Calculated properties

[r2SCAN+rVV10 shifted to the HSE06 gap] AlPSe (space group C2/m, no. 12): calculated onset energy in excess of the band gap Eg = 0.67 eV, direct absorption onset at α = 10 μm⁻¹ = 3.85 eV, optical absorption coefficient for vertical transitions at a wavelength of 589 nm = 1.2 per μm, η_max of an ideal 0.5 μm thick solar cell (direct transitions only) = 16.7 %
[r2SCAN] Ag3Ge5P6 (space group I-43m, no. 217): average QTAIM atomic volume of Ag = 19.1 Å3, average QTAIM atomic volume of Ge = 17.5 Å3, average QTAIM atomic volume of P = 22.2 Å3
[r2SCAN] K3SrNp2O9 (space group P-3m1, no. 164): calculated Eg^SOC = 0.00 eV
[HSE06] MgIrZn2 (space group I4/mmm, no. 139): calculated bandgap energy = 0.00 eV
[r2SCAN] Sr2ThCu2S5 (space group C2/m, no. 12) (remark: without LO-TO splitting): highest phonon wavenumber at q = 0 (without LO–TO splitting) = 341 cm-1
[r2SCAN] ScZnAlSn (space group Pmmm, no. 47): Sc 3d PDOS per atom integrated over occupied states = 2.3, centre of gravity of the occupied Sc 3d states with respect to the Fermi energy = -2.15 eV, Zn 3d PDOS per atom integrated over occupied states = 10, centre of gravity of the occupied Zn 3d states with respect to the Fermi energy = -7.82 eV, Al 3p PDOS per atom integrated over occupied states = 2.4, centre of gravity of the occupied Al 3p states with respect to the Fermi energy = -3.80 eV
[r2SCAN+U+rVV10] K2LiMnCl5 (space group Cmc21, no. 36): energy separation to the next valence band of the same spin = 0.00 eV
[r2SCAN+rVV10] Sr2GeSe4 (space group P21/m, no. 11): cell volume per atom = 28.1 Å³ per atom [lab value: Sr2GeSe4 (Ama2): volume 28.70 Å³/atom (diffraction)]
[r2SCAN+rVV10] Bi2WTe5 (space group P-1, no. 2): formation energy per atom = -0.16 eV atom⁻¹
[r2SCAN] Nb16Co15Ge16 (space group Pmm2, no. 25): formation energy per atom = -0.48 eV atom⁻¹
[r2SCAN] Y3RuPd2 (space group P4/mmm, no. 123): closest Y–Ru contact distance = 2.94 angstrom, closest Y–Pd contact distance = 3.00 angstrom
[r2SCAN+rVV10] CsBa2SnS4Cl (space group P21/c): elastic constant C44 = 10.0 GPa, elastic constant C55 = 13.8 GPa, elastic constant C66 = 19.6 GPa, elastic constant C15 = 1.9 GPa, elastic constant C25 = 0.5 GPa, elastic constant C35 = 1.0 GPa
[r2SCAN] Ba2Ga3Sn (space group Fmmm, no. 69) (remark: metallic, and in good metals electrons carry most of the heat): K/G = 1.24, longitudinal sound velocity vL = 3.98 km/s, shear-wave speed cs = 2.49 km/s, mean sound speed = 2.74 km/s, TD = 261 K, lower limit of lattice thermal conductivity = 0.51 W/m·K
[HSE06] diamond cubic Si (space group Fd-3m, no. 227), antimony–nickel defect pair (Sb_{Si}–Ni_{i}): total magnetic moment in charge state +1 = 0 Bohr magnetons
[r2SCAN] CuHf2P3 (space group P-4m2, no. 115): electronic density of states near the Fermi level (within about 0.2 eV) = 0.294 states/eV per atom
[r2SCAN] MgNi4Al6SiO16 (space group I-42d, no. 122): density ρ = 4.48 g/cm³, energy of cohesion = 5.94 eV atom⁻¹
[r2SCAN+U+rVV10] GdMnCl6 (space group C2, no. 5): electron effective mass me* at 7° to [101] = 2.2 mₑ, me*[010] = 3.5 mₑ, electron effective mass me* at 4° to [10−1] = 5.1 mₑ
[r2SCAN+U shifted to the HSE06 gap] BaMnNpO5 (space group C2/c, no. 15): calculated onset energy in excess of the band gap Eg = 0.33 eV, direct absorption onset at α = 10 μm⁻¹ = 2.95 eV, optical absorption coefficient for vertical transitions at a wavelength of 589 nm = 0.00 per μm, η_max of an ideal 0.5 μm thick solar cell (direct transitions only) = 7.5 %
[r2SCAN+D4] Sb8S3 (space group R-3m, no. 166): calculated bandgap energy = 0.00 eV
[r2SCAN] Ba5AuZn4 (space group P4/mmm, no. 123): barium 5d density of states at the Fermi energy per eV per barium atom = 1.07, gold 5d density of states at the Fermi energy per eV per gold atom = 0.066, zinc 3d density of states at the Fermi energy per eV per zinc atom = 0.006
[r2SCAN] Mo3Al8 (space group C2/m), dilute Cu solute (remark: it replaces Al; with a chemical potential of -0.44 eV for the replaced atom): ΔH_sol (elemental solute reference) = 0.27 eV
[r2SCAN] La2Ta2O5Se2 (space group I4/mmm, no. 139): Ta quadrupolar coupling magnitude = 722 MHz, maximum tantalum nuclear quadrupole resonance (NQR) frequency = 155 MHz, electric field gradient Vzz at Se = 6.43 ×10²¹ V/m², EFG asymmetry parameter η at the Se site = 0.00
[r2SCAN] BiSc8S4 (space group I4/m, no. 87): S quadrupolar coupling magnitude = 1.69 MHz, maximum sulfur nuclear quadrupole resonance (NQR) frequency = 0.858 MHz
[evGW0@r2SCAN] Cd3HgS3Se (space group Amm2): calculated max. energy gap near EF = 1.085 eV, calculated E_LUMO − E_HOMO = 1.085 eV
[r2SCAN+rVV10] Tl3(SeH)4 (space group P-1, no. 2): ħω_p (intraband, unscreened) = 3.14 eV, minimum Drude plasma frequency over polarization directions = 0.64 eV, lowest plasmon frequency = 2.35 eV, optical transparency window width ΔE above the plasmon = 0.00 eV, absorptance averaged over the solar spectrum in the opaque limit = 67 %, visible light transmittance of a 10 nm film = 80 %
[HSE06] non-crystalline Sn33.33O66.67 (at.%), native oxygen interstitial (O_{i}) (remark: this method failed its lab check; a learned potential made the glass): SD of the (+1/0) level above EV over sites = 0.38 eV, SD of the (-1/-2) level above EV over sites = 0.24 eV, SD of the (0/-2) level above EV over sites = 0.20 eV
[r2SCAN with HSE06 band edges] 6H-SiC (0001)/ruthenium interface (remark: this method failed its lab check): Schottky barrier Φn = 1.68 eV, Schottky barrier Φp = 1.23 eV
[r2SCAN+rVV10] Cs3Rb2TlCl6 (space group C2/m, no. 12): bulk elastic modulus = 18 GPa
[HSE06+D3(BJ)] TiZr2S3Se3 (space group P3m1), on the lattice of HfZr2S3Se3 (remark: without LO-TO splitting): highest phonon wavenumber at q = 0 (without LO–TO splitting) = 346 cm-1
[G₀W₀@r2SCAN] SrNi4O8 (space group R-3m, no. 166), start: r²SCAN: CBM exchange splitting ΔEex (G₀W₀/r²SCAN) = 0.00 eV, energy separation between the spin-up and spin-down valence band maxima in single-shot GW starting from r2SCAN = 0.00 eV
[r2SCAN+rVV10] C15H10BBrF2N2 (space group P-1, no. 2): formation energy relative to the convex hull = 249 meV atom⁻¹, energy of cohesion = 5.36 eV atom⁻¹, density ρ = 1.81 g/cm³
[Meep, on r2SCAN+rVV10 with the gap of HSE06] Bi2PdGeSb2O12 (space group P312, no. 149): wire-grid polarizer extinction ratio at 193 nm = 41.6 dB, optical transmission through the wire-grid polarizer (WGP) at 193 nm = 27 %